At the r²SCAN+U+rVV10 level, Rb3Ag2MnCl9 [P-3m1, No. 164] shows a volume of 25.6 Å³/atom.

At the r²SCAN+rVV10 level, ordered PbSe0.5S0.5 [R-3m, No. 166] shows a volume of 27.6 Å³/atom.

At the r²SCAN+rVV10 level, K2AgCuCl6 [C2/m, No. 12] shows a volume of 23.5 Å³/atom.

According to DFT (LDA), HfFeCoIn [F-43m, No. 216] has a volume of 14.0 Å³/atom.

According to DFT-r2SCAN, BaCaBeSb2 [Cmc21, No. 36] (at 0.5 GPa) has a volume of 29.8 Å³/atom.

According to DFT-r2SCAN, Sc3ZrTi [Amm2] has a volume of 22.9 Å³/atom.

According to HSE06+D3, CaAu2GeS2Se2 [C2, No. 5] (+1.2% biaxial strain in the (100) plane) has a volume of 25.3 Å³/atom.

At the DFT-r2SCAN level, MnPdPtO6 [P-31c, No. 163] shows a volume of 10.0 Å³/atom.

At the DFT-r2SCAN level, Sr3Sc2O6 [I4/mmm] shows a volume of 15.0 Å³/atom.

According to DFT-r2SCAN, CaCuO2 [P4/mmm] has a volume of 11.6 Å³/atom.

At the DFT-r2SCAN level, TiNbNi2Cu [Ama2, No. 40] shows a volume of 13.7 Å³/atom.

At the DFT-PBEsol level, ReAgF6 [R-3] shows a volume of 15.4 Å³/atom.

At the DFT-PBEsol level, BaLaFeNbO6 [I-4] shows a volume of 12.8 Å³/atom.

According to DFT-PBEsol, Tl3HgCdTa3O14 [C2/c, No. 15] has a volume of 13.1 Å³/atom.

At the DFT-HSE06 level, IrAgCu2 [Pmm2, No. 25] shows a volume of 14.0 Å³/atom.

At the DFT-r2SCAN level, GaMoSbO6 [P42nm, No. 102] shows a volume of 11.0 Å³/atom.

At the r²SCAN+rVV10 level, Ba4Ge2Te5Se3 [P1] shows a volume of 34.8 Å³/atom.

According to r²SCAN+rVV10, Y3InO [P1, No. 1] has a volume of 25.1 Å³/atom.

According to DFT-PBEsol, La2Pd3CuAl4 [P-4m2, No. 115] has a volume of 19.1 Å³/atom.

According to PET-MAD-S 1.6 (machine-learned potential), V2Ir3Zn [P4/mmm] (at 1.5 GPa) has a volume of 13.6 Å³/atom.

At the DFT-r2SCAN level, Pd4Ag7Au [P-1] shows a volume of 16.4 Å³/atom.

At the r²SCAN+rVV10 level, CrV2Se4S2 [P3m1, No. 156] shows a volume of 20.2 Å³/atom.

At the DFT-r2SCAN level, Cu2Ta4O11 [C2/c, No. 15] shows a volume of 12.3 Å³/atom.

According to r²SCAN+D4, CuAl2O4 [Fd-3m] has a volume of 9.2 Å³/atom. When it is measured, the volume is 9.33 Å³/atom (diffraction).